DFT results

YScMgAg (F-43m)
functional: r²SCAN
energy above the convex hull: 92 meV per atom
E$_{coh}$: 3.30 eV atom⁻¹
density of states at the Fermi energy: 0.90 per eV per atom
band value of the electronic specific heat coefficient: 8.48 mJ/(mol K²)
mass per unit volume: 4.70 g/cm3

Zr$_{7}$Ta (Fm$\bar{3}$m)
functional: r²SCAN
energy above the convex hull: 137 meV per atom
E$_{coh}$: 5.84 eV atom⁻¹
density of states at the Fermi energy: 1.33 per eV per atom
band value of the electronic specific heat coefficient: 25.20 mJ/(mol K²)
mass per unit volume: 7.56 g/cm3
formation energy per atom including spin-orbit coupling: 0.134 eV atom⁻¹

PuGa$_{6}$ (P4/nbm)
functional: r²SCAN
energy above the convex hull: 0.0 meV per atom
E$_{coh}$: 3.18 eV atom⁻¹
density of states at the Fermi energy: 0.44 per eV per atom
band value of the electronic specific heat coefficient: 7.21 mJ/(mol K²)
mass per unit volume: 8.13 g/cm3
formation energy per atom including spin-orbit coupling: -0.275 eV atom⁻¹
expt.: formation enthalpy -238.1 kJ/mol (solution calorimetry)

pyrite-type RuTe$_{2}$
functional: PET-OMAD-S (machine-learned potential)
minimum optical phonon frequency ω$_{min}$ at the Γ point (imaginary modes negative): 91.30 cm^-1
linear CTE α$_{avg}$ (300 K): 7.365 ppm/°C
mean Gruneisen parameter ⟨γ⟩ (300 K): 1.391
heat capacity at 300 K under constant pressure: 71.55 J/(mol K)
entropy S at T = 298.15 K: 99.57 J/(mol K)
expt.: heat capacity 72.42 J/(mol K) (powder, 298.15 K, adiabatic calorimetry), standard entropy 94.95 J/(mol K) (powder, 298.15 K, adiabatic calorimetry)

Sc$_{4}$IrPt$_{2}$ (R$\bar{3}$m)
functional: r²SCAN
energy above the convex hull: 0.0 meV per atom
E$_{coh}$: 6.11 eV atom⁻¹
density of states at the Fermi energy: 0.37 per eV per atom
band value of the electronic specific heat coefficient: 6.02 mJ/(mol K²)
mass per unit volume: 9.42 g/cm3
formation energy per atom including spin-orbit coupling: -1.156 eV atom⁻¹

HfNbMo$_{2}$ (P4/mmm)
functional: r²SCAN
energy above the convex hull: 94 meV per atom
E$_{coh}$: 6.06 eV atom⁻¹
density of states at the Fermi energy: 1.12 per eV per atom
band value of the electronic specific heat coefficient: 10.56 mJ/(mol K²)
mass per unit volume: 11.06 g/cm3
formation energy per atom including spin-orbit coupling: -0.050 eV atom⁻¹

MnGa$_{2}$ (P4/mmm)
functional: r2SCAN, harmonic, at constant volume
harmonic vibrational heat capacity at 298 K calculated with r2SCAN: 69.9 J/(mol K)

Ca$_{2}$Rh$_{3}$Ir (P6$_{3}$/mmc)
functional: r²SCAN
energy above the convex hull: 0.0 meV per atom
E$_{coh}$: 5.08 eV atom⁻¹
density of states at the Fermi energy: 0.62 per eV per atom
band value of the electronic specific heat coefficient: 8.82 mJ/(mol K²)
mass per unit volume: 9.17 g/cm3
formation energy per atom including spin-orbit coupling: -0.478 eV atom⁻¹

chalcopyrite CuInS$_{2}$ (I$\bar{4}$2d)
functional: r²SCAN
average atomic volume at 300 K: 21.43 Å3/atom
ρ(300 K): 4.70 g/cm3
static-lattice bulk modulus: 74 GPa
incompressibility at 0 K: 72 GPa
incompressibility at 300 K: 70 GPa
C$_{p}$(300 K): 92.4 J/(mol K)
expt.: volume 21.20 Å³/atom (diffraction), density 4.74 g/cm³ (chalcopyrite, 298 K), bulk modulus 71.1 GPa (chalcopyrite)

Ir$_{2}$ZnIn$_{2}$ (C2/c)
functional: r²SCAN
energy above the convex hull: 104 meV per atom
E$_{coh}$: 4.28 eV atom⁻¹
density of states at the Fermi energy: 0.38 per eV per atom
band value of the electronic specific heat coefficient: 4.45 mJ/(mol K²)
mass per unit volume: 12.56 g/cm3
formation energy per atom including spin-orbit coupling: -0.166 eV atom⁻¹

TiIr3 (R-3m)
functional: r²SCAN
linear CTE α$_{avg}$ (300 K): 6.730 ppm/°C
mean Gruneisen parameter ⟨γ⟩ (300 K): 2.333
heat capacity at 300 K under constant pressure: 97.56 J/(mol K)
entropy S at T = 298.15 K: 132.48 J/(mol K)

Ta$_{2}$WSe$_{2}$S$_{4}$ (P3m1)
functional: r2SCAN+rVV10
energy above the convex hull: 21 meV per atom
E$_{coh}$: 5.76 eV atom⁻¹
density of states at the Fermi energy: 0.43 per eV per atom
band value of the electronic specific heat coefficient: 9.09 mJ/(mol K²)
mass per unit volume: 7.47 g/cm3
formation energy per atom including spin-orbit coupling: -0.993 eV atom⁻¹

Y3Pt2Al3 (Pnma)
functional: r²SCAN
energy above the convex hull: 59 meV per atom
E$_{coh}$: 5.30 eV atom⁻¹
density of states at the Fermi energy: 0.74 per eV per atom
band value of the electronic specific heat coefficient: 13.92 mJ/(mol K²)
mass per unit volume: 7.19 g/cm3
formation energy per atom including spin-orbit coupling: -0.989 eV atom⁻¹

TaCuGe$_{2}$ (P4/nmm)
functional: r²SCAN
energy above the convex hull: 25 meV per atom
E$_{coh}$: 5.06 eV atom⁻¹
density of states at the Fermi energy: 0.24 per eV per atom
band value of the electronic specific heat coefficient: 2.24 mJ/(mol K²)
mass per unit volume: 10.74 g/cm3
formation energy per atom including spin-orbit coupling: -0.154 eV atom⁻¹

Ni7PdGe8 (P-1)
functional: r2SCAN, harmonic
phonon entropy at 298 K calculated with r2SCAN: 501 J/(mol K)
r2SCAN maximum zone-center phonon frequency without the nonanalytic correction: 278 cm^-1
most negative vibrational frequency with the r2SCAN meta-GGA (0 if all frequencies are real): 0 cm^-1
frequency of the lowest-lying optic mode at the Brillouin-zone centre (r²SCAN, imaginary taken as negative): 83 cm^-1
mean phonon wavenumber at the r²SCAN level: 178 cm^-1
r2SCAN ZPE: 33.1 meV per atom

TcAl4 (Cm)
functional: r²SCAN
energy above the convex hull: 0.0 meV per atom
E$_{coh}$: 4.53 eV atom⁻¹
density of states at the Fermi energy: 0.36 per eV per atom
band value of the electronic specific heat coefficient: 4.25 mJ/(mol K²)
mass per unit volume: 4.52 g/cm3
expt.: TcAl4 (phase not stated): density 4.723 g/cm³ (X-ray)

Ba3Cu (P4/mmm)
functional: r²SCAN
energy above the convex hull: 69 meV per atom
E$_{coh}$: 2.45 eV atom⁻¹
density of states at the Fermi energy: 0.71 per eV per atom
band value of the electronic specific heat coefficient: 6.72 mJ/(mol K²)
mass per unit volume: 4.26 g/cm3

MoAlO$_{2}$ (R$\bar{3}$m)
functional: PBEsol+DMFT
electronic specific heat coefficient: 3.224 mJ/(mol K²)

ThPo$_{2}$Br$_{2}$ (C2/m)
functional: r2SCAN+rVV10
energy above the convex hull: 24 meV per atom
E$_{coh}$: 4.15 eV atom⁻¹
density of states at the Fermi energy: 0.21 per eV per atom
band value of the electronic specific heat coefficient: 2.40 mJ/(mol K²)
mass per unit volume: 7.53 g/cm3
formation energy per atom including spin-orbit coupling: -1.273 eV atom⁻¹

Mg2CoV2O8 (Cmce)
functional: r2SCAN+U
S$_{vib}$(50 K): 6 J/(mol K)
S$_{vib}$(100 K): 39 J/(mol K)
S$_{vib}$(200 K): 129 J/(mol K)
S$_{vib}$(298 K): 213 J/(mol K)
S$_{vib}$(600 K): 400 J/(mol K)
S$_{vib}$(1000 K): 556 J/(mol K)

Ta$_{2}$CN (P4/mmm)
functional: r²SCAN
energy above the convex hull: 178 meV per atom
E$_{coh}$: 7.92 eV atom⁻¹
density of states at the Fermi energy: 0.36 per eV per atom
band value of the electronic specific heat coefficient: 3.44 mJ/(mol K²)
mass per unit volume: 14.83 g/cm3
formation energy per atom including spin-orbit coupling: -0.835 eV atom⁻¹

Pt$_{3}$Ir$_{2}$Co$_{5}$ (P3m1), (0001) in-plane biaxial strain of +0.75%
functional: PBEsol+DMFT
electronic specific heat coefficient: 158.7 mJ/(mol K²)

Ta$_{2}$Ru$_{3}$Sn$_{2}$ (R3m)
functional: r²SCAN
S$_{vib}$(50 K): 16.8 J/(mol K)
S$_{vib}$(100 K): 69.3 J/(mol K)
S$_{vib}$(200 K): 163.1 J/(mol K)
S$_{vib}$(298 K): 226.8 J/(mol K)
S$_{vib}$(600 K): 345.1 J/(mol K)
S$_{vib}$(1000 K): 433.3 J/(mol K)

LaNi2AsP (P4/nmm)
functional: r²SCAN
energy above the convex hull: 70 meV per atom
E$_{coh}$: 4.88 eV atom⁻¹
density of states at the Fermi energy: 0.37 per eV per atom
band value of the electronic specific heat coefficient: 4.40 mJ/(mol K²)
mass per unit volume: 7.44 g/cm3